Formula & Space group & System & Method & Result \\
\hline
AuCl (gold(I) chloride) & I4$_1$/amd & - & r2SCAN + SOC & 900 K conductivity-to-relaxation-time ratio (undoped) 0.00058 ×10¹⁸ per Ω m s \\
AlSrLiN$_2$ & P2$_1$/c & - & an estimate of Ce³⁺'s light (PBEsol ΔSCF and a learned potential's force constants, scaled to measurement) & estimated Ce³⁺ 5d→4f emission energy 1.84 eV \\
Sr2Ca3Sb4 & P21/c & holes & HSE06 + SOC & 900 K Seebeck coefficient when doped to 1e+18 carriers per cubic centimeter -105 μV/K; 900 K Seebeck coefficient when doped to 1e+19 carriers per cubic centimeter -12 μV/K; 900 K Seebeck coefficient when doped to 1e+20 carriers per cubic centimeter 249 μV/K; 900 K Seebeck coefficient when doped to 1e+21 carriers per cubic centimeter 113 μV/K \\
TaSrON$_2$ & C2/m & - & DFT (r2SCAN) & energy above the hull (EAH) 95 meV per atom; cohesive energy 6.26 eV per atom; ρ 6.52 g/cm^3; spin-orbit-corrected formation energy per atom -1.818 eV per atom \\
Sc$_4$PAsBi$_2$ & P2/m & neutral vacancy on the Sc sublattice (V$_\text{Sc}$) (next to 2 As, 3 Bi and 1 P), 32-atom cell & DFT (r2SCAN) & average outward relaxation of the first-neighbor shell around the defect -0.055 Å; largest host-atom relaxation distance 0.227 Å \\
double perovskite TiLa$_2$MgO$_6$ & - & Pb on the La site (Pb$_\text{La}$), 1 in 8 & DFT (LDA) & calculated largest energy gap near the Fermi level 2.353 eV; calculated HOMO-LUMO gap 0.030 eV \\
ZrSe$_3$ (zirconium triselenide) & Cmcm & (110) slab, top layer Se, then Zr & r2SCAN+rVV10 & outward displacement of the outermost Se atoms relative to the slab centre 0.01 Å \\
NdRh2P2 & P4/nmm & (100) surface, ending in NdRh2P2 over NdRh2P2 & DFT (r2SCAN) & E$_{surf}$ 1.12 J m-2 \\